Table 8. Ionization potential of some elements
Element	IE (eV)
Eu	5.67
Gd	6.15
Tb	5.86
Dy	5.94
Ho	6.02
Er	6.11